Calculated properties

## antiperovskite Sr3SbN (Pm-3m, no. 221), element: Sr
r2SCAN, harmonic results
upper-to-lower edge frequency ratio of the lowest phonon band gap (r2SCAN, 1 if no gap): 1.11
vibrational zero-point energy at the r²SCAN level: 27.7 meV/atom
vibrational entropy S_vib at 298 K (r2SCAN): 195.5 J/(mol K)
constant-volume heat capacity at 298 K (r2SCAN, harmonic approximation): 117.5 J/(mol K)
average vibrational frequency of Sr (r2SCAN): 109 cm⁻¹
RMS displacement of Sr along one axis at 298 K (r2SCAN): 0.115 Å

## GdScIr2H4 (Amm2), element: H
a learned potential, harmonic, on a structure that the potential relaxed and DFT didn't results
ω_upper/ω_lower of the lowest phonon gap (MLIP, 1 if none): 2.94
vibrational zero-point energy calculated with a machine learning force field: 126.6 meV/atom
vibrational entropy at 298 K from a machine-learning potential: 159.2 J/(mol K)
centroid of the H partial VDOS from a machine-learned force field (MLFF): 1224 cm⁻¹
single-axis rms vibrational amplitude of hydrogen at 298 K with a machine learning interatomic potential: 0.139 Å

## PbFCl-type PbFI
GGA-PBEsol results
lowest Γ-point phonon frequency excluding acoustic modes (imaginary reported as negative): 40.45 cm⁻¹
αV/3 (300 K): 25.82 ×10⁻⁶ K⁻¹
mean Gruneisen parameter ⟨γ⟩ (300 K): 0.706
heat capacity at 300 K under constant pressure: 73.74 J/(mol K)
entropy at 298.15 K: 138.57 J/(mol K)

## AlBN2 (R3m, no. 160)
GGA-PBEsol results
entropy at 298.15 K: 31.692 J/(mol K)

## Li5Sn (P6/mmm, no. 191)
r2SCAN, harmonic, at constant volume results
constant-volume heat capacity at 298 K (r2SCAN, harmonic approximation): 132.0 J/(mol K)

## Na2Sr2SnO5 (C2)
a learned potential, quasi-harmonic to first order, at constant pressure, on a structure that the potential relaxed and DFT didn't results
Cp at 300 K (MLIP): 213 J/(mol K)

## rock-salt CaS (Fm-3m), at 2 GPa
GGA-PBE results
αV/3 (300 K): 12.40 ×10⁻⁶ K⁻¹
mean Gruneisen parameter ⟨γ⟩ (300 K): 1.434
heat capacity at 300 K under constant pressure: 46.66 J/(mol K)
entropy at 298.15 K: 55.48 J/(mol K)
experimental value: CaS (Fm-3m) at ambient pressure: linear thermal expansion coefficient = 14.7 10⁻⁶/K (273 to 1123 K), heat capacity = 47.4 J/(mol K) (single crystal, 298 K), standard entropy = 13.5 cal/(mol K) (crystalline solid, 298.15 K, low-temperature calorimetry)

## Cu4IBr3 (P-43m)
GGA-PBEsol results
αV/3 (300 K): 12.27 ×10⁻⁶ K⁻¹
mean Gruneisen parameter ⟨γ⟩ (300 K): 1.108
heat capacity at 300 K under constant pressure: 196.00 J/(mol K)
entropy at 298.15 K: 353.60 J/(mol K)
signed birefringence (nε − nω): 0.000

## LiMoZn6 (Fm-3m)
PBEsol, quasi-harmonic to first order, at constant pressure, with the electrons' part, if any results
constant-pressure heat capacity at 300 K calculated with PBEsol: 191.2 J/(mol K)

## face-centered cubic lithium (Li)
GGA-PBE results
αV/3 (300 K): 38.44 ×10⁻⁶ K⁻¹
mean Gruneisen parameter ⟨γ⟩ (300 K): 0.852
heat capacity at 300 K under constant pressure: 23.63 J/(mol K)
entropy at 298.15 K: 26.83 J/(mol K)
experimental value: Li (Im-3m): linear thermal expansion coefficient = 46.37 10⁻⁶/K (298 K), Grüneisen parameter = 0.878 (295 K, measured P-V-T equation of state); Li (bcc (A2), Im-3m): heat capacity = 23.64 J/(mol K) (298 K); Li (bcc, Im-3m): standard entropy = 29.12 J/(mol K) (298 K)

## Ru2Ir (P-3m1, no. 164)
GGA-PBEsol results
lowest Γ-point phonon frequency excluding acoustic modes (imaginary reported as negative): 109.8 cm⁻¹
αV/3 (300 K): 6.641 ×10⁻⁶ K⁻¹
in-plane (⊥ c) coefficient of linear thermal expansion at 300 K: 6.828 ×10⁻⁶ K⁻¹
c-axis coefficient of thermal expansion (CTE) at 300 K: 6.267 ×10⁻⁶ K⁻¹
mean Gruneisen parameter ⟨γ⟩ (300 K): 2.428
heat capacity at 300 K under constant pressure: 73.59 J/(mol K)

## double perovskite Cs2LiLuCl6
PBEsol, harmonic results
maximum phonon frequency (PBEsol): 288 cm⁻¹
PBEsol minimum phonon frequency ω_min (negative if imaginary, otherwise set to 0): 0 cm⁻¹
lowest non-acoustic phonon frequency at Γ using the PBEsol functional (negative values denote imaginary modes): 49 cm⁻¹
harmonic lattice specific heat at 298 K computed with the PBEsol functional: 240 J/(mol K)
octahedral tilt mode frequency (PBEsol, negative if imaginary): 49 cm⁻¹

## LiSr2Mg2N3 (P3m1, no. 156)
r2SCAN+rVV10, harmonic, at constant volume results
constant-volume heat capacity at 298 K (r2SCAN, harmonic approximation): 162.4 J/(mol K)

## ruthenium (Ru), P = 9 GPa
PET-OMAD-S (machine-learned potential) results
entropy at 298.15 K: 25.65 J/(mol K)
experimental value: Ru (hcp, P63/mmc) at ambient pressure: standard entropy = 28.9 J/(mol K) (298 K)

## BaSc2S4 (Cmcm)
PBEsol, harmonic results
ω_upper/ω_lower for the first phonon band gap (PBEsol, 1 if none): 1
phonon zero-point energy (ZPE) with the PBEsol functional: 36.8 meV/atom
PBEsol vibrational entropy S_vib at 298 K: 208.6 J/(mol K)
harmonic lattice specific heat at 298 K computed with the PBEsol functional: 160.3 J/(mol K)

## MgPd2Si (Fm-3m)
a learned potential, harmonic, on a structure that the potential relaxed and DFT didn't results
ω_upper/ω_lower of the lowest phonon gap (MLIP, 1 if none): 1.48
vibrational zero-point energy calculated with a machine learning force field: 32.0 meV/atom
vibrational entropy at 298 K from a machine-learning potential: 141.2 J/(mol K)

## Li2CaF4 (I4/mmm, no. 139)
r2SCAN, harmonic, at constant volume results
constant-volume heat capacity at 298 K (r2SCAN, harmonic approximation): 144.2 J/(mol K)

## NbRh3 (Pm-3m, no. 221)
PBEsol, quasi-harmonic to first order, at constant pressure results
constant-pressure heat capacity at 300 K calculated with PBEsol: 96.8 J/(mol K)

## YZn2Ga6P8 (R-3m)
PBEsol, quasi-harmonic to first order, at constant pressure, with the electrons' part, if any results
constant-pressure heat capacity at 300 K calculated with PBEsol: 384 J/(mol K)

## TaMo2 (I4/mmm, no. 139)
PET-OMAD-S (machine-learned potential) results
entropy at 298.15 K: 92.46 J/(mol K)

## Pd (Fm-3m), at 8 GPa
GGA-PBEsol results
αV/3 (300 K): 8.464 ×10⁻⁶ K⁻¹
mean Gruneisen parameter ⟨γ⟩ (300 K): 2.127
heat capacity at 300 K under constant pressure: 25.25 J/(mol K)
entropy at 298.15 K: 34.15 J/(mol K)
experimental value: Pd (Fm-3m) at ambient pressure: linear thermal expansion coefficient = 11.8 10⁻⁶/K (296 K, annealed), Grüneisen parameter = 2.23 (derived from expansion, compressibility and heat capacity), heat capacity = 25.9 J/(mol K) (273 to 373 K, 99.5% purity), standard entropy = 37.6 J/(mol K) (298.15 K, evaluated compilation)

## cesium fluoride (CsF) (P63/mmc, no. 194)
a learned potential, harmonic, at constant volume, on a structure that the potential relaxed and DFT didn't results
harmonic heat capacity at 298 K by a learned potential: 48.4 J/(mol K)
experimental value: CsF (Fm-3m): heat capacity = 51.1 J/(mol K) (298 K)

## CdS (Cmc21)
GGA-PBEsol results
αV/3 (300 K): 2.970 ×10⁻⁶ K⁻¹
mean Gruneisen parameter ⟨γ⟩ (300 K): 0.354
heat capacity at 300 K under constant pressure: 46.32 J/(mol K)
entropy at 298.15 K: 73.02 J/(mol K)
experimental value: CdS (P63mc): Grüneisen parameter = 0.61 (298 K), heat capacity = 47.38 J/(mol K) (300 K, handbook value), standard entropy = 72.18 J/(mol K) (298.15 K, evaluated compilation); CdS (hexagonal, P63mc): linear thermal expansion coefficient = 4 10⁻⁶/K (300 K)

## Li10Ni2Mn3O15 (C2/m, no. 12)
harmonic phonons (r2SCAN+U, with PBEsol+U's Born charges) results
ratio of upper to lower edge of the lowest phonon band gap (r2SCAN+U, 1 if no gap): 1
E_ZPE (r²SCAN+U): 78.5 meV/atom
S_vib (298 K, r2SCAN+U): 393 J/(mol K)
vibrational heat capacity Cv at 298 K from r2SCAN+U harmonic phonons: 531 J/(mol K)

## RbMnO2 (Cmcm, no. 63)
a learned potential, harmonic, on a structure that the potential relaxed and DFT didn't results
ω_upper/ω_lower of the lowest phonon gap (MLIP, 1 if none): 1.23
vibrational zero-point energy calculated with a machine learning force field: 54.8 meV/atom
vibrational entropy at 298 K from a machine-learning potential: 108.8 J/(mol K)

## RuBe2Zn (Fm-3m, no. 225)
a learned potential, harmonic, at constant volume, on a structure that the potential relaxed and DFT didn't results
harmonic heat capacity at 298 K by a learned potential: 82.8 J/(mol K)

## Ru2CuSb (Fm-3m, no. 225), element: Sb
PBEsol, harmonic results
ω_upper/ω_lower for the first phonon band gap (PBEsol, 1 if none): 1
phonon zero-point energy (ZPE) with the PBEsol functional: 29.7 meV/atom
PBEsol vibrational entropy S_vib at 298 K: 135.2 J/(mol K)
harmonic lattice specific heat at 298 K computed with the PBEsol functional: 94.4 J/(mol K)
average Sb vibrational frequency (PBEsol): 166 cm⁻¹
PBEsol rms displacement of Sb along one axis at 298 K: 0.064 Å

## MgAgBi (F-43m)
GGA-PBEsol results
lowest Γ-point phonon frequency excluding acoustic modes (imaginary reported as negative): 118.0 cm⁻¹
αV/3 (300 K): 16.83 ×10⁻⁶ K⁻¹
mean Gruneisen parameter ⟨γ⟩ (300 K): 1.807
heat capacity at 300 K under constant pressure: 75.12 J/(mol K)
entropy at 298.15 K: 131.04 J/(mol K)

## RbLu2ScO5 (P-6m2, no. 187)
PBEsol, harmonic results
ω_upper/ω_lower for the first phonon band gap (PBEsol, 1 if none): 1.03
phonon zero-point energy (ZPE) with the PBEsol functional: 54.2 meV/atom
PBEsol vibrational entropy S_vib at 298 K: 218.7 J/(mol K)

## Nd3Y(BO3)4 (Pm, no. 6)
a learned potential, quasi-harmonic to first order, at constant pressure, on a structure that the potential relaxed and DFT didn't results
Cp at 300 K (MLIP): 336 J/(mol K)

## titanium aluminide (TiAl) (I41/amd, no. 141)
PET-OMAD-S (machine-learned potential) results
lowest Γ-point phonon frequency excluding acoustic modes (imaginary reported as negative): 175.0 cm⁻¹
αV/3 (300 K): 11.33 ×10⁻⁶ K⁻¹
in-plane (⊥ c) coefficient of linear thermal expansion at 300 K: 12.20 ×10⁻⁶ K⁻¹
c-axis coefficient of thermal expansion (CTE) at 300 K: 9.603 ×10⁻⁶ K⁻¹
mean Gruneisen parameter ⟨γ⟩ (300 K): 1.535
heat capacity at 300 K under constant pressure: 45.42 J/(mol K)
experimental value: TiAl (L1_0, P4/mmm): linear thermal expansion coefficient = 11 10⁻⁶/K; TiAl (P4/mmm): linear thermal expansion coefficient = 11 10⁻⁶/K (296 to 1273 K), heat capacity = 49.24 J/(mol K) (298 K)

## Mg4SiGe (P4/mmm, no. 123)
DFT-LDA results
αV/3 (300 K): 14.19 ×10⁻⁶ K⁻¹
mean Gruneisen parameter ⟨γ⟩ (300 K): 1.360
heat capacity at 300 K under constant pressure: 138.78 J/(mol K)
entropy at 298.15 K: 163.32 J/(mol K)